Calculated properties

formula; space group; system; method; remark; result
crystalline Ta₃Ti on an amorphous Al₂O₃ substrate, with 4.5 O/nm² at the interface; -; -; DFT-r2SCAN; a learned potential made the glass; "work function of the parted electrode 4.538 eV; unrelaxed work of separation 2.321 J/m²"
MgNa2SnTe4; I-4; -; DFT-HSE06; doubtful: it relaxed to a cell whose proportions differ from the given one's by over 8%; mean electron effective mass 0.85 electron masses
Eu₄H₁₄Mg₃; P6̄2m, #189; -; DFT-HSE06; -; computed least direct gap 2.20 eV
AuPd2; Immm; -; DFT-r2SCAN; -; volume 15.8 Å³ per atom
B₄Ca₂Ni₅; C2/m, #12; -; DFT-r2SCAN; -; formation energy -0.36 eV per atom
Cd3InCr8AsSe3S12; Pm; -; DFT-r2SCAN; -; bulk modulus 84 GPa
Li5HCl4; I4/mmm; +2% uniaxial strain along [110]; DFT-HSE06; -; mean transverse strain -0.586 %
zinc metagermanate ilmenite; -; -; a hybrid's calculation of manganese's light (HSE06 ΔSCF on r2SCAN+U's structure, scaled to measurement); -; energy of Mn²⁺'s emission 1.913 eV